- orthorhombic CoTe2 [Pnnm], Ni substituting for Co, 25% Ni: LDA near-Fermi-level density of states (DOS, window half-width ≈ 0.4 eV) 0.741 states/eV per atom, net spin magnetic moment per cell 0.000 Bohr magnetons, largest on-site spin moment 0.000 Bohr magnetons
- Na [R-3m]: TPSS near-Fermi-level density of states (DOS, window half-width ≈ 0.4 eV) 0.479 states/eV per atom
- rock-salt HfC: TPSS near-Fermi-level density of states (DOS, window half-width ≈ 0.4 eV) 0.146 states/eV per atom
- In2Al2P2BiSb [Pm], 3 + 3 superlattice: PBE near-Fermi-level density of states (DOS, window half-width ≈ 0.4 eV) 0.177 states/eV per atom
- MnSSe [No. 10]: r2SCAN near-Fermi-level density of states (DOS, window half-width ≈ 0.4 eV) 0.252 states/eV per atom, degree of spin polarisation around EF 47.34 %, largest on-site spin moment 3.135 Bohr magnetons
- Hf3TiC4 [No. 166]: PBEsol near-Fermi-level density of states (DOS, window half-width ≈ 0.4 eV) 0.163 states/eV per atom
- B2 IrAl [Pm-3m]: PBE (remark: doubtful) near-Fermi-level density of states (DOS, window half-width ≈ 0.4 eV) 0.263 states/eV per atom
- IrRhAl2 [P4/mmm]: PW91 (remark: doubtful) near-Fermi-level density of states (DOS, window half-width ≈ 0.4 eV) 0.273 states/eV per atom
- RhAl [No. 166]: PBEsol (remark: doubtful) near-Fermi-level density of states (DOS, window half-width ≈ 0.4 eV) 0.286 states/eV per atom
- HfCd2 [No. 227]: PBEsol (remark: doubtful: the average over energy may be far from the value at the Fermi level itself, and can even change the other way) near-Fermi-level density of states (DOS, window half-width ≈ 0.4 eV) 0.964 states/eV per atom
- SnSi5C3Ge3 [No. 156], [0001] axis strained uniaxially by -0.5%: GFN1-xTB (tight binding) near-Fermi-level density of states (DOS, window half-width ≈ 0.4 eV) 0.094 states/eV per atom, strain energy per atom 0.236 meV per atom, uniaxial stress σ (positive in tension) -0.916 GPa
- Rh [Fm-3m]: r2SCAN near-Fermi-level density of states (DOS, window half-width ≈ 0.4 eV) 1.336 states/eV per atom
- NiSi2 [Immm], under +2% of biaxial strain in the (110) plane: PBEsol near-Fermi-level density of states (DOS, window half-width ≈ 0.4 eV) 0.299 states/eV per atom
- NbW4Ge3Si7 [No. 8]: PBE near-Fermi-level density of states (DOS, window half-width ≈ 0.4 eV) 0.245 states/eV per atom
- Li2Fe2PAs [Cmm2], neutral Fe-on-Li antisite (next to 1 As, 4 Fe and 4 P), under +1% of biaxial strain in the (110) plane, 24-atom cell: PBEsol near-Fermi-level density of states (DOS, window half-width ≈ 0.4 eV) 0.614 states/eV per atom, degree of spin polarisation around EF -32.60 %, net spin magnetic moment per cell 4.852 Bohr magnetons, largest on-site spin moment 2.675 Bohr magnetons
- rock-salt HfN: PBEsol near-Fermi-level density of states (DOS, window half-width ≈ 0.4 eV) 0.295 states/eV per atom, isotropic shear modulus μ (Hill approximation) 172.1 GPa, polycrystalline Young's modulus (Hill) 431.4 GPa, elastic stiffness constant C11 660.8 GPa, elastic stiffness constant C12 107.5 GPa, elastic stiffness constant C44 124.0 GPa; vs measured: shear modulus 141 GPa (isotropic average), Young's modulus 498 GPa (rock salt, orientation average from single-crystal elastic constants), C11 679 GPa (295 K, neutron scattering), C12 119 GPa (295 K, neutron scattering), C44 150 GPa (295 K, neutron scattering)
- Cu3Au-type Pt3Zn: PBE near-Fermi-level density of states (DOS, window half-width ≈ 0.4 eV) 0.800 states/eV per atom
- La2Al3In [No. 25], substitutional Zn impurity at the Al site (Zn(Al)) (next to 2 Al and 1 In), dopant: Zn, 16.7%: RPBE near-Fermi-level density of states (DOS, window half-width ≈ 0.4 eV) 0.665 states/eV per atom
- Ir3Rh [Pm-3m]: PBE near-Fermi-level density of states (DOS, window half-width ≈ 0.4 eV) 1.093 states/eV per atom, ΔE_mix vs. Fm-3m Ir and Fm-3m Rh -0.483 meV per atom
- Ti2Nb2CN3 [No. 139]: MS2 near-Fermi-level density of states (DOS, window half-width ≈ 0.4 eV) 0.398 states/eV per atom
- Pt3Ga [No. 140]: r2SCAN near-Fermi-level density of states (DOS, window half-width ≈ 0.4 eV) 0.511 states/eV per atom
- Hf2MoSiC4 [P3m1]: PBEsol near-Fermi-level density of states (DOS, window half-width ≈ 0.4 eV) 0.280 states/eV per atom
- WSi2 [No. 71], substitutional Zn impurity at the Si site (Zn(Si)), -0.5% biaxial strain in the (100) plane, 1/18 doping: PBEsol (remark: doubtful) near-Fermi-level density of states (DOS, window half-width ≈ 0.4 eV) 0.216 states/eV per atom
- Ni3CuAl4 [No. 65]: LDA near-Fermi-level density of states (DOS, window half-width ≈ 0.4 eV) 0.312 states/eV per atom